Simulation summary

| Compound | Symmetry | System | Method | Remark | Result | experiment |
|---|---|---|---|---|---|---|
| NaYTe2 | R-3m | - | r2SCAN shifted to the HSE06 gap + SOC | - | theoretical onset energy in excess of the band gap E<sub>g</sub> 1.13 eV; absorption threshold for vertical transitions at α = 10 μm⁻¹ 2.87 eV; α at 589 nm (direct transitions only) 0.00 per μm; maximum theoretical PV efficiency for a 0.5-micrometer-thick absorber (direct absorption only) 4.5 % | - |
| C12H4Br4O2 | P21/c | at 6 GPa | r2SCAN+D3(BJ) | - | volume 12 Å³ per atom | C12H4Br4O2 (P21/c) at ambient pressure: volume 14.55 Å³/atom (100 K, diffraction) |
| 1L-GaTe/nickel ditelluride interface | - | - | r2SCAN+rVV10 | - | W<sub>ad</sub> (unrelaxed) 0.248 J/m^2; vertical separation d<sub>z</sub> at the interface 3.66 Å; contact work function 4.66 eV; change in vacuum level upon adsorption of the 2D material -0.249 eV | - |
| Sc<sub>2</sub>GaN | R-3m | - | DFT (r2SCAN) | - | per-atom electron population of the occupied N(2p) states 4.2; N 2p-band center vs. E<sub>F</sub> (occupied states) -4.08 eV | - |
| CaNiRhP<sub>2</sub> | I4/mmm | - | DFT (r2SCAN) | - | EFG V<sub>zz</sub> (Ca) -0.63 ×10²¹ V/m²; η<sub>Q</sub>(Ca) 0.00; absolute value of eQV_zz/h at the calcium nucleus 0.618 MHz; highest zero-field quadrupole resonance frequency of the Ca nuclei 0.133 MHz; EFG V<sub>zz</sub> (Ni) -1.76 ×10²¹ V/m²; η<sub>Q</sub>(Ni) 0.00 | - |
| Cs<sub>2</sub>S<sub>2</sub>O<sub>8</sub> (cesium peroxydisulfate) | P2<sub>1</sub>/c | - | DFT (r2SCAN) | - | shear modulus G 8.1 GPa; Young's modulus E 21.0 GPa; Poisson's ratio (μ) 0.30; volumetric mass density 3.45 g cm⁻³; bulk modulus −V(∂P/∂V) 16.0 GPa; Ranganathan–Ostoja-Starzewski anisotropy index 1.3 | density 3.47 g/cm³ (monoclinic) |
| Ca3Cu6Ga5 | Immm | - | DFT (r2SCAN) | - | σ<sub>abs</sub>/V for a small spherical nanoparticle in water at λ = 400–700 nm 22 μm²/μm³; σ<sub>abs</sub>/V for a small spherical nanoparticle in water at λ = 700–1350 nm 4.1 μm²/μm³ | - |
| ScMn<sub>0.722</sub>Ag<sub>0.278</sub>Ge | P-62m | random mixed crystal | DFT (r2SCAN) | - | E<sub>f</sub> -0.6 eV atom⁻¹ | - |
| CsCu(SO<sub>4</sub>)<sub>2</sub> | P-1 | - | DFT (r2SCAN) | - | energy above the ground-state hull 30 meV per atom; crystal binding energy relative to isolated atoms 4.18 eV atom⁻¹; volumetric mass density 3.56 g cm⁻³ | - |
| Na<sub>3</sub>Hg<sub>2</sub>F<sub>8</sub> | C2/m | - | DFT (r2SCAN) | - | total magnetic moment per atom 0.1 Bohr magnetons per atom | - |
| V<sub>2</sub>Al<sub>5</sub> | P4/mbm | - | DFT (r2SCAN) | - | EFG V<sub>zz</sub> (V) -3.03 ×10²¹ V/m²; η<sub>Q</sub>(V) 0.44; absolute value of eQV_zz/h at the vanadium nucleus 3.81 MHz; highest zero-field quadrupole resonance frequency of the V nuclei 0.799 MHz | - |
| Au<sub>3</sub>Zn<sub>4</sub> | Immm | - | DFT (r2SCAN) | - | shear modulus G 20.0 GPa; Young's modulus E 56.9 GPa; Poisson's ratio (μ) 0.42; volumetric mass density 13 g cm⁻³; bulk modulus −V(∂P/∂V) 119 GPa; Ranganathan–Ostoja-Starzewski anisotropy index 8.3 | - |
| LaPd6As4 | P-6m2 | - | DFT (r2SCAN) | - | mean atoms-in-molecules (AIM) charge on La 1.61 e; mean atoms-in-molecules (AIM) charge on Pd -0.16 e; mean atoms-in-molecules (AIM) charge on As -0.17 e | - |
| V<sub>5</sub>Ir | Cmmm | (010) face, 12.5 Å thick | DFT (r2SCAN) | - | average DOS within approximately ±0.2 eV of the Fermi level 0.968 states/eV per atom | - |
| NiRhAu<sub>2</sub> | P4mm | - | DFT (r2SCAN) | - | per-atom electron population of the occupied Ni(3d) states 8.7; Ni 3d-band center vs. E<sub>F</sub> (occupied states) -2.02 eV; per-atom electron population of the occupied Rh(4d) states 8.3; Rh 4d-band center vs. E<sub>F</sub> (occupied states) -2.56 eV; per-atom electron population of the occupied Au(5d) states 9.7; Au 5d-band center vs. E<sub>F</sub> (occupied states) -4.46 eV | - |
| ScIrPdGa | I-4m2 | - | DFT (r2SCAN) | - | R(450 nm) 47 %; R(550 nm) 47 %; R(633 nm) 56 %; R(650 nm) 58 % | - |
| La2TiTe | R-3m | - | DFT (PBEsol) | not the ground state | polycrystalline P-wave velocity 3.150 km s⁻¹; v<sub>t</sub> (polycrystal) 1.411 km s⁻¹; Debye temperature from elastic wave velocities 151.3 K | - |
| Fd-3m ZnGa2O4(110) on Fd-3m Ge(110), fit 2 | - | - | r2SCAN+rVV10 with HSE06 band edges | - | ΔE<sub>v</sub> (film relative to the substrate) -3.78 eV; ΔE<sub>c</sub> (film relative to the substrate) -0.0288 eV | - |
| Mg2Ni9O13 | C2/m | - | r2SCAN+U | - | elastic constant C<sub>46</sub> -4.6 GPa | - |
| NaHoP<sub>2</sub>O<sub>7</sub> | P2<sub>1</sub>/c | - | DFT (r2SCAN) | 4f levels left out | energy above the ground-state hull 19 meV per atom; volumetric mass density 3.96 g cm⁻³ | - |
| NaBaP | P-62m | - | r2SCAN+rVV10 and r2SCAN | signs depend on the cell's orientation | e<sub>11</sub> 0.03 C/m² | - |
| HfAu<sub>5</sub> | P-62m | - | optB88-vdW | - | volume 18 Å³ per atom | - |
| Ni<sub>2</sub>NbSi | Cm | - | DFT (r2SCAN) | - | total magnetic moment per atom 0.0 Bohr magnetons per atom | - |
| MgSi<sub>23</sub> | Pm-3n | - | DFT (r2SCAN) | - | partial DOS of Si 3p states at E<sub>F</sub> per eV and Si atom 0.042 | - |
| Mg<sub>6</sub>Ag<sub>5</sub>Ge | P2/m | - | DFT (r2SCAN) | - | ε<sub>2</sub>^inter(3 eV) 5.9; ε<sub>2</sub>^inter(5 eV) 2.7 | - |
| AuGa<sub>2</sub>Cl<sub>8</sub> | C2/m | - | r2SCAN+rVV10 shifted to the HSE06 gap | - | n(0) 1.84; high-frequency dielectric constant 3.40; n at 589 nm 1.88; zero-frequency electronic birefringence Δn(0) 0.188; birefringence at a wavelength of 589 nm 0.241; absorption threshold for vertical transitions at α = 1 μm⁻¹ 1.86 eV | - |
| Ag3TeF7 | Cmc21 | - | hybrid DFT (HSE06) | - | theoretical minimum direct band gap 3.99 eV; theoretical band gap in the presence of spin-orbit coupling 3.82 eV; theoretical minimum direct band gap with spin-orbit coupling 3.86 eV | - |
| Co<sub>2</sub>Fe<sub>6</sub>VO<sub>8</sub>(PO<sub>4</sub>)<sub>3</sub> | C2 | - | r2SCAN+U | - | largest altermagnetic splitting between spin-up and spin-down bands 0.47 eV; average altermagnetic spin splitting 0.191 eV; altermagnetic (AM) stabilisation energy ΔE = min(E<sub>non</sub>-AM) − min(E<sub>AM</sub>) 11.6 meV per magnetic atom | - |
| Bi<sub>2</sub>Ge<sub>3</sub>O<sub>9</sub> | P6<sub>3</sub>/m | biaxially strained by +1.5% in the (0001) plane, cell otherwise fixed | MS-PBEl | - | theoretical E<sub>gap</sub> 3.4 eV | - |
| DyHO<sub>2</sub> | P2<sub>1</sub>/m | - | DFT (PBEsol) | - | average DOS within approximately ±0.2 eV of the Fermi level 1.614 states/eV per atom; spin polarisation near the Fermi level -100 %; largest on-site spin moment 4.844 μ_B | ordered moment 9.4 μB (monoclinic, for Dy, 4.2 K) |
| ScZr5Al3 | P63/mcm | - | DFT (r2SCAN) | - | per-atom electron population of the occupied Sc(3d) states 1.8; Sc 3d-band center vs. E<sub>F</sub> (occupied states) -1.26 eV; per-atom electron population of the occupied Zr(4d) states 3.1; Zr 4d-band center vs. E<sub>F</sub> (occupied states) -1.39 eV; per-atom electron population of the occupied Al(3p) states 2.4; Al 3p-band center vs. E<sub>F</sub> (occupied states) -1.96 eV | - |
| Y<sub>3</sub>CuSiS<sub>7</sub> | P6<sub>3</sub> | holmium substituting for yttrium, in the growth environment that most promotes this defect | r2SCAN with HSE06 band edges | - | formation energy for E<sub>F</sub> in the middle of the band gap 0.07 eV | - |